Calculated properties

- hexagonal AlTi (space group P6_3/mmc, no. 194): DFT (r2SCAN) phonon-limited in-plane resistivity ρ_ab at 300 K 28.85 uOhm cm, ρ_ph(300 K) along c 60.04 uOhm cm, e-ph coupling constant 0.792, electron mean free path at 300 K 3.237 nm; vs experiment: AlTi (P4/mmm): resistivity 31 μΩ cm (295 K); AlTi (phase not stated): resistivity 48.5 μΩ cm (fused sample)
- merenskyite (palladium ditelluride): DFT-PBEsol phonon-limited in-plane resistivity ρ_ab at 300 K 16.76 uOhm cm, ρ_ph(300 K) along c 20.56 uOhm cm, e-ph coupling constant 0.534, electron mean free path at 300 K 8.122 nm; vs experiment: resistivity 36.8 μΩ cm (CdI2-type trigonal, single crystal, in the basal plane, 300 K, four-probe resistivity), resistivity 23 μΩ cm (single crystal, 295 K, electrical transport), electron–phonon coupling constant 0.572 (by McMillan's formula, McMillan equation)
- cubic W (wolfram) (space group Im-3m, no. 229), under biaxial strain of -2% in the (111) plane: DFT-PBEsol phonon-limited in-plane resistivity ρ_ab at 300 K 4.745 uOhm cm, ρ_ph(300 K) along c 4.915 uOhm cm, e-ph coupling constant 0.299, electron mean free path at 300 K 17.77 nm; vs experiment: unstrained W (Im-3m): resistivity 5.3 μΩ cm, electron–phonon coupling constant 0.28 (bulk value); unstrained W (bcc, Im-3m): resistivity 5.65 μΩ cm (293 K)
- Ti2CSn MAX phase, +2% strain applied along the [0001] axis: DFT-PBEsol phonon-limited in-plane resistivity ρ_ab at 300 K 11.94 uOhm cm, e-ph coupling constant 0.267, electron mean free path at 300 K 10.18 nm
- LaRu2P2 (space group I4/mmm): DFT-PBEsol phonon-limited in-plane resistivity ρ_ab at 300 K 68.86 uOhm cm, ρ_ph(300 K) along c 18.66 uOhm cm, e-ph coupling constant 0.680, electron mean free path at 300 K 3.900 nm; vs experiment: resistivity 110 μΩ cm (in the basal plane, 300 K, as recorded in the Material Properties Open Database)
- kotulskite (palladium monotelluride), under biaxial strain of -0.75% in the (0001) plane: DFT-PBEsol phonon-limited in-plane resistivity ρ_ab at 300 K 26.21 uOhm cm, ρ_ph(300 K) along c 16.87 uOhm cm, e-ph coupling constant 0.637, electron mean free path at 300 K 5.594 nm; vs experiment: unstrained PdTe (NiAs-type hexagonal, P63/mmc): resistivity 61.7 μΩ cm (single crystal, 300 K, four-probe resistivity); unstrained PdTe (P63/mmc): electron–phonon coupling constant 0.7 (polycrystal, by McMillan's formula, McMillan formula from Tc and a Debye temperature of 200 K)
- B1 lanthanum monosulphide, under biaxial strain of +1% in the (001) plane: DFT (r2SCAN) phonon-limited in-plane resistivity ρ_ab at 300 K 19.35 uOhm cm, ρ_ph(300 K) along c 17.68 uOhm cm, e-ph coupling constant 0.442, electron mean free path at 300 K 6.410 nm; vs experiment: unstrained LaS (Fm-3m): resistivity 25 μΩ cm (295 K); unstrained LaS (cubic, Fm-3m): resistivity 25 μΩ cm
- tetragonal Hf2Ge (space group I4/mcm, no. 140), under biaxial strain of +2.4% in the (001) plane: DFT-PBEsol (remark: doubtful) phonon-limited in-plane resistivity ρ_ab at 300 K 46.26 uOhm cm, ρ_ph(300 K) along c 16.41 uOhm cm, e-ph coupling constant 0.298, electron mean free path at 300 K 8.417 nm; vs experiment: unstrained Hf2Ge (I4/mcm): resistivity 40 μΩ cm (polycrystal, 293 K, four-probe)